compound  space group  system  method  remark  result  lab value
Ca8As5I  I-4  -  r2SCAN+rVV10  -  theoretical lowest direct bandgap 1.96 eV; theoretical band gap with SOC 1.77 eV  -
TlSe-type In0.5Ga0.5Se  -  -  GW (G0W0 from HSE06)  -  theoretical lowest direct bandgap 0.60 eV; quasi-particle pole strength at the valence band top 0.78; quasi-particle pole strength at the conduction band bottom 0.80  -
orthorhombic Ag2 Fr2 Se4 Zr1  No. 21  -  HSE06  -  theoretical lowest direct bandgap 3.01 eV; theoretical band gap with SOC 2.60 eV; theoretical spin-orbit-corrected direct band-gap energy 2.98 eV  -
orthorhombic Eu1 O4 Pr1 Ti1  No. 29  -  r2SCAN+U  4f levels left out  theoretical lowest direct bandgap 0.28 eV  -
monoclinic Ce1 La2 Rb3 Te6  No. 12  -  HSE06  -  theoretical lowest direct bandgap 2.61 eV  -
cubic Cr2 Se4 Zn1  No. 227  -  HSE06  -  theoretical lowest direct bandgap 1.36 eV  optical gap = 1.28 eV (spinel, optical measurement)
monoclinic I6 Sc1 Y1  No. 5  -  HSE06  -  theoretical lowest direct bandgap 3.14 eV; theoretical band gap with SOC 2.79 eV; theoretical spin-orbit-corrected direct band-gap energy 3.01 eV  -
tetragonal Pb3 Sn1 Te4  No. 123  -  HSE06  -  theoretical lowest direct bandgap 0.65 eV; theoretical band gap with SOC 0.00 eV  -
monoclinic Dy1 Li3 Pm2 Te6  No. 12  -  HSE06  4f levels left out  theoretical lowest direct bandgap 2.10 eV; theoretical band gap with SOC 1.14 eV; theoretical spin-orbit-corrected direct band-gap energy 2.01 eV  -
cubic BAs  No. 216  r2SCAN-optimized structure  QSGW with the vertex  -  theoretical lowest direct bandgap 4.37 eV  smallest direct gap = 4.12 eV (zinc blende, 300 K, spectroscopic ellipsometry)
triclinic C26H32Cl2MnN4O2  No. 2  -  HSE06  -  theoretical lowest direct bandgap 4.01 eV  -
monoclinic Mo7 O22 Tl2  No. 15  -  HSE06  -  theoretical lowest direct bandgap 3.79 eV; theoretical band gap with SOC 3.72 eV; theoretical spin-orbit-corrected direct band-gap energy 3.78 eV  -
monoclinic O5 Sb1 Ta1  No. 15  -  HSE06  -  theoretical lowest direct bandgap 4.77 eV; theoretical band gap with SOC 4.39 eV; theoretical spin-orbit-corrected direct band-gap energy 4.76 eV  -
tetragonal Bi1 O1 S1  No. 139  -  GW (G0W0 from r2SCAN)  -  theoretical lowest direct bandgap 1.77 eV; quasi-particle pole strength at the valence band top 0.76; quasi-particle pole strength at the conduction band bottom 0.81; theoretical band gap with SOC 1.02 eV; theoretical spin-orbit-corrected direct band-gap energy 1.59 eV  -
monoclinic Cd1 Pb5 Te6  No. 12  -  r2SCAN+rVV10  -  theoretical lowest direct bandgap 1.24 eV; theoretical band gap with SOC 0.29 eV  -
orthorhombic Sb2 Sn1 Te4  No. 63  -  HSE06  -  theoretical lowest direct bandgap 0.47 eV; theoretical band gap with SOC 0.00 eV  -
monoclinic Na1 O8 Ta3  No. 14  -  HSE06  -  theoretical lowest direct bandgap 5.28 eV; theoretical band gap with SOC 5.16 eV; density 7.91 g/cm3; E_compound − E_competing phases 4 meV atom⁻¹  -
rhombohedral Bi2Te3  -  geometry from r2SCAN plus rVV10 nonlocal correlation  G0W0 from PBE  -  theoretical lowest direct bandgap 0.79 eV  smallest direct gap = 0.18 eV
tetragonal As1 Cr1 O6 Sn1  No. 102  -  HSE06  -  theoretical lowest direct bandgap 3.76 eV; theoretical band gap with SOC 3.59 eV  -
K2Na(CO3)(HCO3)·2H2O  Pnma  -  HSE06  -  theoretical lowest direct bandgap 6.34 eV; theoretical band gap with SOC 6.34 eV  -
orthorhombic Ba1 F4 H2 O2 Te1  No. 31  -  HSE06  -  theoretical lowest direct bandgap 6.45 eV; theoretical band gap with SOC 6.19 eV; theoretical spin-orbit-corrected direct band-gap energy 6.22 eV  optical gap = 5.9 eV
orthorhombic Ag1 Cl5 Zn2  No. 63  -  HSE06  -  theoretical lowest direct bandgap 4.56 eV; theoretical band gap with SOC 4.48 eV  -
tetragonal Br4 F1 Np1  No. 87  -  r2SCAN+rVV10  -  theoretical lowest direct bandgap 1.01 eV; theoretical band gap with SOC 0.90 eV  -
triclinic C21H40N8O11  No. 1  -  HSE06  -  theoretical lowest direct bandgap 5.94 eV; theoretical band gap with SOC 5.94 eV  -